Simulation summary

GeF₄ in #217 was studied in HSE06+D3, where its lattice constant a equals 5.476 Å, its density equals 3.006 g/cm³, its mean distance to the nearest neighbour equals 1.690 Å, its shortest distance from Ge to its first shell of neighbours equals 1.690 Å and its longest distance from Ge to its first shell of neighbours equals 1.690 Å. In experiments on it, a = 5.485 Å (diffraction) and the density is 3.148 g/cm³ (solid). Cu₂GeS₂Te in #44 was studied in r2SCAN meta-GGA, where its lattice constant a equals 3.937 Å, its lattice constant b equals 11.47 Å, its lattice constant c equals 5.545 Å, its density equals 5.193 g/cm³, its mean distance to the nearest neighbour equals 2.323 Å and its shortest distance from Te to its first shell of neighbours equals 2.608 Å. Al₄AsS₃ in #139 (+3.6% uniaxial strain parallel to [001]) was studied in r2SCAN meta-GGA, where its lattice constant a equals 5.132 Å, its lattice constant c equals 10.71 Å, its density equals 3.285 g/cm³, its mean distance to the nearest neighbour equals 2.566 Å, its shortest distance from S to its first shell of neighbours equals 2.566 Å and its longest distance from S to its first shell of neighbours equals 2.711 Å. Within DFT (PBEsol), MnFe₃Al₂ intermetallic in #65 is found to have a lattice constant a of 4.006 Å, a lattice constant b of 11.96 Å, a lattice constant c of 2.799 Å, a density of 6.845 g/cm³, a mean distance to the nearest neighbour of 2.407 Å and a shortest distance from Mn to its first shell of neighbours of 2.379 Å. ferroelectric LiTaO₃ in #161 was studied in HSE06 hybrid DFT, where its lattice constant a equals 5.140 Å, its lattice constant c equals 13.78 Å, its density equals 7.452 g/cm³, its mean distance to the nearest neighbour equals 1.938 Å, its shortest distance from Ta to its first shell of neighbours equals 1.912 Å and its longest distance from Ta to its first shell of neighbours equals 2.063 Å. Experiment gives it a = 5.143, c = 13.756 Å (single crystal) and a density of 7.45 g/cm³ (3m, single crystal). spinel CuRh2S4 in Fd-3m was studied in revPBE+D3, where its lattice constant a equals 9.696 Å. As measured, CuRh2S4 (Fd-3m) has a = 9.79 Å (cubic spinel, ceramic, X-ray diffraction). ordered SnS₁.₅Se₀.₅ in #8 was studied in r²SCAN+D3(BJ), where its lattice constant a equals 13.65 Å, its lattice constant b equals 3.702 Å, its lattice constant c equals 6.404 Å, its density equals 4.789 g/cm³, its mean distance to the nearest neighbour equals 2.592 Å and its β of the conventional cell equals 117.9 °. ordered Hf₀.₇₅Zr₀.₂₅Se₂ in #164 (at p = 4 GPa) was studied in r²SCAN+rVV10, where its lattice constant a equals 3.694 Å, its lattice constant c equals 23.49 Å, its density equals 7.529 g/cm³, its mean distance to the nearest neighbour equals 2.648 Å, its shortest distance from Hf to its first shell of neighbours equals 2.644 Å and its longest distance from Hf to its first shell of neighbours equals 2.645 Å. Co₃Au₃Sn₂ intermetallic in #6 (+1% uniaxial strain parallel to [010]) was studied in DFT (PBEsol), where its lattice constant a equals 5.284 Å, its lattice constant b equals 4.299 Å, its lattice constant c equals 5.486 Å, its density equals 13.40 g/cm³, its mean distance to the nearest neighbour equals 2.616 Å and its shortest distance from Co to its first shell of neighbours equals 2.564 Å. perovskite HoCoO₃ was studied in revTPSS, where its lattice constant a equals 5.453 Å, its lattice constant b equals 7.334 Å and its lattice constant c equals 5.070 Å. Experiment gives it a = 5.416, b = 7.375, c = 5.144 Å (diffraction, on the paper's own axes). C1b MnNiSb was studied in vdW-DF2, where its lattice constant a equals 6.094 Å. As measured, it has a = 5.903 Å (C1b half-Heusler). NbMoTe4 in P-3m1 (+1% biaxial strain in the (0001) plane) was studied in r²SCAN+rVV10, where its lattice constant a equals 3.653 Å, its lattice constant c equals 27.93 Å, its density equals 7.195 g/cm³, its mean distance to the nearest neighbour equals 2.770 Å, its shortest distance from Te to its first shell of neighbours equals 2.745 Å and its longest distance from Te to its first shell of neighbours equals 2.796 Å. Within r²SCAN+D3(BJ), SbSeI in #62 (under biaxial strain of +1.5% in the (001) plane) is found to have a lattice constant a of 8.968 Å, a lattice constant b of 4.201 Å, a lattice constant c of 10.39 Å, a density of 5.559 g/cm³, a mean distance to the nearest neighbour of 2.789 Å and a shortest distance from Se to its first shell of neighbours of 2.614 Å. Experimentally, SbSeI (Pnma) has a = 8.698, b = 4.127, c = 10.412 Å (diffraction, on the paper's own axes). Experimentally, unstrained SbSeI (Pnma) has a density of 5.8 g/cm³ (single crystal). Within DFT (PBEsol), USn3 in P4/mmm is found to have a lattice constant a of 4.562 Å and a lattice constant c of 4.534 Å. Within r2SCAN meta-GGA, the point defect Ga_Mn (site 2 of 2) in alpha-MnMoO₄ (1 in every 4 substituted) (remark: not the ground state) is found to have a lattice constant a of 10.28 Å, a lattice constant b of 9.399 Å, a lattice constant c of 7.111 Å, a mean distance from the doped site to its 6 nearest neighbours of 2.014 Å and a change in volume per atom of -3.490 %. Within B3LYP, rhombohedral KIO₃ is found to have a lattice constant a of 6.324 Å and a lattice constant c of 8.425 Å. Ac₂Lu₂Te₅S in #8 (under biaxial strain of -0.8% in the (010) plane) was studied in r2SCAN meta-GGA, where its lattice constant a equals 13.85 Å, its lattice constant b equals 4.329 Å, its lattice constant c equals 10.89 Å, its density equals 7.500 g/cm³, its mean distance to the nearest neighbour equals 2.988 Å and its shortest distance from Te to its first shell of neighbours equals 2.922 Å. the lanthanum yttrium oxide La₂YO₃ in #164 (under biaxial strain of +1.2% in the (0001) plane) was studied in r2SCAN meta-GGA, where its lattice constant a equals 3.556 Å, its lattice constant c equals 8.833 Å, its density equals 7.117 g/cm³, its mean distance to the nearest neighbour equals 2.450 Å, its shortest distance from O to its first shell of neighbours equals 2.361 Å and its longest distance from O to its first shell of neighbours equals 2.704 Å. Within r2SCAN meta-GGA, the point defect Cd_Al in AuAl intermetallic in #63 (1 in every 12 substituted) is found to have a lattice constant a of 3.201 Å, a lattice constant b of 10.42 Å, a lattice constant c of 4.108 Å, a mean distance from the doped site to its 13 nearest neighbours of 3.044 Å and a change in volume per atom of 1.448 %. Within r2SCAN meta-GGA, ordered W₀.₂₅Mo₀.₇₅ in #65 is found to have a lattice constant a of 3.155 Å, a lattice constant b of 4.469 Å, a lattice constant c of 8.920 Å, a density of 12.46 g/cm³ and a mean distance to the nearest neighbour of 2.730 Å. Within r2SCAN meta-GGA, ordered Sc₀.₅Al₀.₅N in #141 (under biaxial strain of +1.5% in the (001) plane) is found to have a lattice constant a of 4.439 Å, a lattice constant c of 8.294 Å, a density of 4.063 g/cm³, a mean distance to the nearest neighbour of 2.018 Å, a shortest distance from Al to its first shell of neighbours of 1.963 Å and a longest distance from Al to its first shell of neighbours of 2.222 Å. Within DFT (PBEsol), SnPtO4 in P2/m is found to have a lattice constant a of 4.598 Å, a lattice constant b of 3.203 Å, a lattice constant c of 4.674 Å, a density of 9.114 g/cm³, a mean distance to the nearest neighbour of 2.010 Å and a β of the conventional cell of 90.48 °. Ag (-0.8% uniaxial strain parallel to [111]) was studied in r2SCAN meta-GGA, where its lattice constant a equals 4.101 Å, its density equals 10.39 g/cm³, its mean distance to the nearest neighbour equals 2.889 Å, its shortest distance from Ag to its first shell of neighbours equals 2.889 Å, its longest distance from Ag to its first shell of neighbours equals 2.910 Å and its mean transverse strain equals 0.260 %. In experiments on unstrained Ag (Fm-3m), a = 4.08 Å. In experiments on unstrained Ag (cubic close-packed, Fm-3m), the density is 10.5 g/cm³. Within HSE06 hybrid DFT, LuGaB₂O₆ in #148 is found to have a lattice constant a of 4.728 Å and a lattice constant c of 15.35 Å. The point defect La_Ta in tantalum silicide TaSi₂ in #153 (1 in every 9 substituted) was studied in r2SCAN meta-GGA, where its lattice constant a equals 4.852 Å, its lattice constant c equals 6.711 Å, its mean distance from the doped site to its 10 nearest neighbours equals 2.875 Å and its change in volume per atom equals 5.456 %. Within HSE06+D3, the cadmium nitride CdN₃ in #14 (at p = 4 GPa) is found to have a lattice constant a of 3.337 Å, a lattice constant b of 11.52 Å, a lattice constant c of 6.098 Å, a density of 4.651 g/cm³, a mean distance to the nearest neighbour of 1.448 Å and a shortest distance from Cd to its first shell of neighbours of 2.306 Å. the hafnium zirconium titanium oxide Hf₂ZrTiO₈ in #35 was studied in HSE06 hybrid DFT, where its lattice constant a equals 6.743 Å, its lattice constant b equals 6.766 Å, its lattice constant c equals 6.329 Å, its density equals 7.177 g/cm³ and its mean distance to the nearest neighbour equals 2.016 Å. Within vdW-DF2, cubic Laves phase NbCr₂ is found to have a lattice constant a of 7.063 Å. In experiments on NbCr2 (Fd-3m), a = 6.95 Å (MgCu2 type). Within HSE06 hybrid DFT, GeSe2 in I-42d (at 2 GPa) is found to have a lattice constant a of 5.674 Å, a lattice constant c of 9.693 Å, a density of 4.907 g/cm³, a mean distance to the nearest neighbour of 2.356 Å, a shortest distance from Se to its first shell of neighbours of 2.356 Å and a longest distance from Se to its first shell of neighbours of 2.356 Å. As measured, GeSe2 (I-42d) at ambient pressure has a = 5.731, c = 9.691 Å (powder X-ray diffraction). As measured, GeSe2 (amorphous) at ambient pressure has a density of 4.22 g/cm³. FeGaAl in I4mm (at 8 GPa) was studied in HSE06 hybrid DFT, where its lattice constant a equals 2.960 Å, its lattice constant c equals 8.167 Å, its density equals 7.081 g/cm³, its mean distance to the nearest neighbour equals 2.442 Å, its shortest distance from Ga to its first shell of neighbours equals 2.467 Å and its longest distance from Ga to its first shell of neighbours equals 2.960 Å. Pb2MgSn2S5 in R-3m was studied in r2SCAN meta-GGA, where its lattice constant a equals 4.066 Å, its lattice constant c equals 50.44 Å, its density equals 5.769 g/cm³ and its mean distance to the nearest neighbour equals 2.856 Å. MoSi₄C₅ in #160 (under biaxial strain of +1% in the (0001) plane) was studied in r2SCAN meta-GGA, where its lattice constant a equals 3.122 Å, its lattice constant c equals 39.20 Å, its density equals 4.040 g/cm³, its mean distance to the nearest neighbour equals 1.912 Å, its shortest distance from Si to its first shell of neighbours equals 1.897 Å and its longest distance from Si to its first shell of neighbours equals 1.914 Å.